PBEsol run on ilmenite-type VCuO3 in R-3 finished: computed band gap = 0.65 eV
r2SCAN run on Hg4ZnMgTe6 in Cm finished: computed band gap = 0.32 eV
HSE06 run on WSe1.267Te0.733 in P6_3/mmc, random substitutional alloy finished: computed band gap = 1.45 eV
HSE03 run on anatase TiO2 in I41/amd finished: computed band gap = 3.35 eV [measured: band gap = 3.2 eV (anatase)]
r2SCAN0 run on ZrMn2O6 in P-31m, at 7.5 GPa (remark: not the ground state) finished: computed band gap = 4.72 eV
mBEEF run on ZrCdF6 in R-3 finished: computed band gap = 6.69 eV
HSE06 run on Ba2NdIrO6 in Fm-3m (remark: 4f levels left out) finished: computed band gap = 0.82 eV
HISS+SOC run on Bi2Pb4O in I4/mmm finished: computed band gap = 0.00 eV
HSE06+D3 run on GaSbTe in R-3m finished: computed band gap = 0.00 eV
SCAN run on Sn2Zn6Sc6Si in C2/m finished: computed band gap = 0.00 eV
HSE06 run on ordered AlP0.75As0.25 in Amm2, -4.5% biaxial strain in the (010) plane, other dimensions held finished: computed band gap = 1.53 eV
HSE06 run on MoW2Te6 in P-6m2 finished: computed band gap = 1.26 eV
PBEsol run on rocksaline WMgN2, +2% biaxial strain in the (0001) plane finished: computed band gap = 0.65 eV
HSE06 run on PuNaS2 in R-3m finished: computed band gap = 1.62 eV
HSE06 run on SrMo0.75Cr0.25O4 in I41/a, random alloy finished: computed band gap = 4.22 eV
HSE06 run on PbSiAs2 in I-42d finished: computed band gap = 0.28 eV
HSE06 run on SnPuNaBr6 in P-31c finished: computed band gap = 2.78 eV
SCAN run on CdGeP2 in P-4m2, on the lattice of ZnGeP2 (remark: doubtful: the gap is so narrow that the bands may be crossed or inverted) finished: computed band gap = 0.14 eV [measured: unstrained CdGeP2 (chalcopyrite, I-42d): band gap = 1.8 eV (298 K)]
r2SCANh run on Mg8Hg8Si16BiAs31 in P1 finished: computed band gap = 1.47 eV
LDA run on RhAuO2 in P6_3/mmc finished: computed band gap = 0.38 eV
r2SCAN run on PtPd3La3 in Imm2 finished: computed band gap = 0.00 eV
r2SCAN run on FeCoNi3 in I4mm, (110) surface, 3.5 Å film finished: computed band gap = 0.00 eV
HSE06 run on BaSm5Al3Si9ON20 in P1 (remark: 4f levels left out) finished: computed band gap = 4.06 eV
HSE06 run on CaSb2 in Pnma finished: computed band gap = 0.00 eV [measured: CaSb2 (P21/m): band gap = 0 eV (a metal, no gap)]